Simulation summary

epsilon-TiH2 (I4/mmm) / PET-OMAD-S (machine-learned potential) / V/N: 7.0 Å^3/atom [experiment: volume 7.25 Å³/atom (diffraction)]
fluorite-type CoSi2, -3% [001] uniaxial strain / r²SCAN / intrinsic resistivity at 300 K: 9.0 micro-ohm cm [experiment: unstrained CoSi2 (fluorite, Fm-3m): resistivity 15 μΩ cm (298 K, approximate)]